DFT results

We ran r2SCAN+rVV10 with HSE06 band edges on interstitial Cu in WO(P2O7) [C2/m] (remark: further charges may be stable) and found that its charge-state transition level (+2/+1) referenced to the VBM is 1.70 eV, its charge-state transition level (+2/+1) under the CBM is 1.89 eV, its charge-state transition level (+1/0) referenced to the VBM is 2.89 eV and its charge-state transition level (+1/0) under the CBM is 0.71 eV. We ran r2SCAN meta-GGA on Rb$_{2}$LiInF$_{6}$ [Fm$\bar{3}$m] and found that its main component V$_{zz}$ of the EFG tensor at Rb is 0.00 ×10²¹ V/m², its main component V$_{zz}$ of the EFG tensor at Li is 0.00 ×10²¹ V/m², its main component V$_{zz}$ of the EFG tensor at In is 0.00 ×10²¹ V/m², its main component V$_{zz}$ of the EFG tensor at F is 8.12 ×10²¹ V/m² and its EFG asymmetry (F) is 0.00. When Cl on the O site in Sc$_{3}$Ga$_{5}$O$_{12}$ [Ia$\bar{3}$d] (in the growth that favours it most) is calculated with r2SCAN with HSE06 band edges (remark: further charges may be stable), the energy of defect formation with the Fermi level at the gap centre is 1.68 eV. We ran r2SCAN+rVV10 on C$_{12}$H$_{22}$O$_{4}$Pb [P$\bar{1}$] and found that its H–C nearest-neighbor distance is 1.09 Å, its C–O nearest-neighbor distance is 1.26 Å and its Pb–O nearest-neighbor distance is 2.41 Å. When an O vacancy in K$_{3}$Nd(PO$_{4}$)$_{2}$ [P2$_{1}$/m] (site 2e at 0.94 0.25 0.9) is calculated with r2SCAN with HSE06 band edges (remark: further charges may be stable; The perfect crystal gains by a distortion that a defect or a carrier set off in another calculation, so it is probably unstable at 0 K, and these numbers are for the undistorted form), the FWHM at 300 K of the luminescence from electron capture by a centre of charge +1 is 0.93 eV. When Sr$_{2}$Pt$_{3}$CuGe$_{4}$ [P$\bar{4}$m2] is calculated with r2SCAN meta-GGA, the average Sr Bader charge is 1.42 e, the average Pt Bader charge is -1.15 e, the average Cu Bader charge is -0.07 e and the average Ge Bader charge is 0.17 e. When LuInS$_{2}$ [R3m] is calculated with GGA-PBEsol, the volume per atom is 23.5 A^3/atom. We ran r2SCAN meta-GGA on Ag$_{2}$GaAlO$_{4}$ [I$\bar{4}$] (at 300 K) and found that its lattice thermal conductivity is 0.99 W/m·K, its isotope-pure lattice thermal conductivity (LTC) is 0.99 W/m·K, its phonon thermal conductivity for a grain size of 100 nm is 0.93 W/m·K, its phonon thermal diffusivity is 0.40 mm²/s, its heat capacity at constant volume (C$_{v}$) is 2.46 MJ/(m³ K) and its specific-heat-weighted anharmonic phonon linewidth in percent of frequency is 6.5. We ran r2SCAN meta-GGA on CaCu$_{4}$As$_{3}$ [P4/mmm] and found that its unscreened plasma frequency is 3.88 eV, its rms Fermi velocity ⟨v_F²⟩^(1/2) is 6.16 ×10⁵ m/s, its ρ$_{0}$ × λ is 21.1 ×10⁻¹⁶ Ω m², its minimum plasma energy ħω_p is 3.84 eV, its largest principal plasma frequency is 3.98 eV and its figure of merit ρλ along the optimal transport axis is 19.8 ×10⁻¹⁶ Ω m². When 4H-BaSrMn$_{2}$O$_{6}$ is calculated with r2SCAN+U, the energy offset ΔE to the next same-spin valence band is 0.16 eV. When a neutral O vacancy (4-fold site) in Sr$_{2}$InSbO$_{6}$ [C2/m] (30-atom cell, from the pure elements) is calculated with BLYP+D3(BJ) (remark: doubtful: it includes the strain energy of another functional's geometry), the E$_{f}$ is 3.28 eV. We ran r2SCAN+rVV10 shifted to the HSE06 gap on CsNa$_{2}$Pb$_{2}$Br$_{7}$ [I4/mmm] and found that its calculated absorption threshold measured from the band-gap energy is 0.01 eV, its photon energy at which the direct absorption coefficient reaches 10 μm⁻¹ is 3.28 eV, its direct-transition absorption coefficient α(589 nm) is 0.00 per μm and its η$_{max}$ of an ideal 0.5 μm thick solar cell (direct transitions only) is 10.3 %. When La$_{3}$Y$_{2}$Se$_{6}$ [R$\bar{3}$m] is calculated with r2SCAN+rVV10, the Y–Se nearest-neighbor distance is 2.76 Å and the La–Se nearest-neighbor distance is 3.00 Å. We ran HSE06 + spin-orbit coupling on mobile holes (h⁺) in ZnO and found that its S (300 K, doping 1e+18 cm⁻³) is 633 μV/K, its S (300 K, doping 1e+19 cm⁻³) is 435 μV/K, its S (300 K, doping 1e+20 cm⁻³) is 244 μV/K and its S (300 K, doping 1e+21 cm⁻³) is 98 μV/K. We ran HSE06 + spin-orbit coupling on negative charge carriers (e⁻) in La$_{3}$ScO$_{6}$ [R$\bar{3}$] and found that its peak thermoelectric power factor per relaxation time at 300 K is 16 ×10¹⁰ W/(m K² s), its peak thermoelectric power factor per relaxation time at 600 K is 27 ×10¹⁰ W/(m K² s) and its peak thermoelectric power factor per relaxation time at 900 K is 35 ×10¹⁰ W/(m K² s). When MgNi$_{4}$As$_{2}$ [P4$_{2}$/mnm] is calculated with PBEsol+DMFT at 600 K with a fixed double counting, the DMFT magnetic-ion character of the band-edge states (lesser of the two edge values, 0 if there is no gap or a broad band defines it) is 0.00 %. When K$_{3}$Ca$_{2}$OsO$_{6}$ [C2/m] is calculated with r2SCAN meta-GGA, the electron effective mass along the a axis is 3.5 m0 and the electron m* (∥ b) is 42 m0. We ran HSE06 + spin-orbit coupling on GeSb$_{2}$Te$_{4}$ [Pbam] and found that its intrinsic a-axis conductivity normalised by the relaxation time τ at 300 K is 0.0025 ×10¹⁸ per Ω m s, its intrinsic a-axis conductivity normalised by the relaxation time τ at 600 K is 0.25 ×10¹⁸ per Ω m s, its intrinsic a-axis conductivity normalised by the relaxation time τ at 900 K is 1.4 ×10¹⁸ per Ω m s, its ratio of b-axis electrical conductivity to relaxation time at 300 K without doping is 0.0021 ×10¹⁸ per Ω m s, its ratio of b-axis electrical conductivity to relaxation time at 600 K without doping is 0.20 ×10¹⁸ per Ω m s and its ratio of b-axis electrical conductivity to relaxation time at 900 K without doping is 1.2 ×10¹⁸ per Ω m s. We ran r2SCAN+U on SrMo(BO3)2 [R-3] and found that its main component V$_{zz}$ of the EFG tensor at Sr is -5.32 ×10²¹ V/m², its EFG asymmetry (Sr) is 0.00, its size of the Sr NMR quadrupolar coupling C$_{Q}$ is 39.2 MHz, its highest zero-field quadrupole resonance frequency of the Sr nuclei is 6.54 MHz, its main component V$_{zz}$ of the EFG tensor at Mo is 17.2 ×10²¹ V/m² and its EFG asymmetry (Mo) is 0.00. We ran r2SCAN meta-GGA on Ba2CrUS6 [C2/m] and found that its main component V$_{zz}$ of the EFG tensor at Ba is -2.67 ×10²¹ V/m², its EFG asymmetry (Ba) is 0.71, its size of the Ba NMR quadrupolar coupling C$_{Q}$ is 15.3 MHz, its highest zero-field quadrupole resonance frequency of the Ba nuclei is 8.25 MHz, its main component V$_{zz}$ of the EFG tensor at Cr is -0.167 ×10²¹ V/m² and its EFG asymmetry (Cr) is 0.21. We ran r2SCAN meta-GGA on Mg$_{2}$ZrZn [Pmmm] and found that its size of the Zn NMR quadrupolar coupling C$_{Q}$ is 12.3 MHz and its highest zero-field quadrupole resonance frequency of the Zn nuclei is 3.31 MHz. When MAX-phase V$_{2}$GaC is calculated with r2SCAN meta-GGA, the bulk resistivity at room temperature is 22.0 μΩ·cm. We ran r2SCAN meta-GGA on NiAuSb$_{2}$ [P$\bar{3}$m1] and found that its reflectance at a wavelength of 450 nm is 60 %, its reflectance at a wavelength of 550 nm is 65 %, its reflectance at a wavelength of 633 nm is 67 % and its reflectance at a wavelength of 650 nm is 68 %. We ran HISS on Mg$_{2}$Cd$_{2}$HgS$_{5}$ [Cm] and found that its calculated lowest direct band-gap energy E$_{dir}$ is 2.768 eV and its hole conductivity effective mass (directional harmonic mean) is 0.559 m0. When ZnMnWO$_{6}$ [P4$_{2}$nm] (at 300 K) is calculated with r2SCAN+U, the third- to second-order force ratio F$_{3}$/F$_{2}$ in percent at classical thermal displacements is 14, the percent of heat-carrying phonon scattering due to four-phonon processes is 8 and the percentage contribution of tunneling to thermal conductivity is 8. We ran GGA-PBEsol on a (111)-oriented surface of Pd$_{2}$P [Fm$\bar{3}$m] (9.8 Å film) and found that its density of states N(E) averaged over approximately E$_{F}$ ± 0.2 eV is 0.582 states/eV per atom. When NO2 [P-1] (at 6 GPa) is calculated with DFT-LDA, the calculated lowest direct band-gap energy E$_{dir}$ is 2.112 eV. When wurtzite MgS [P63mc] is calculated with WC, the compression modulus is 55 GPa. Experimentally, MgS (Fm-3m) has a bulk modulus of 78.9 GPa (powder, high-pressure equation of state). When NbVS4 [Pm] is calculated with r2SCAN + spin-orbit coupling, the magnetocrystalline anisotropy constant is 0.0037 MJ/m³ and the E$_{MAE}$ is 0.0026 meV per magnetic atom. When BaInF5 [Immm, orthorhombic] is calculated with r2SCAN meta-GGA, the elastic stiffness constant C$_{44}$ is 4.5 GPa, the elastic stiffness constant C$_{55}$ is 2.9 GPa and the elastic stiffness constant C$_{66}$ is 28.7 GPa. We ran r2SCAN meta-GGA on La$_{4}$YGa$_{5}$ [P4/mmm] (remark: metallic, and in good metals electrons carry most of the heat) and found that its bulk/shear modulus ratio is 2.04, its longitudinal wave speed c$_{L}$ is 3.91 km/s, its shear wave velocity is 2.13 km/s, its mean sound speed is 2.38 km/s, its Θ$_{D}$ is 239 K and its κ$_{L}$,min is 0.52 W/m·K. We ran r2SCAN meta-GGA on BaPt2Ga4 [Immm] and found that its electron–phonon coupling constant λ is 0.39, its partial λ of the lowest three phonon branches relative to λ$_{tot}$ is 32 %, its superconducting transition temperature is 0.19 K, its anisotropic superconducting transition temperature is 0.21 K, its critical temperature T$_{c}$ estimated with McMillan's equation is 0.22 K and its superconducting transition temperature from the Allen–Dynes formula is 0.23 K.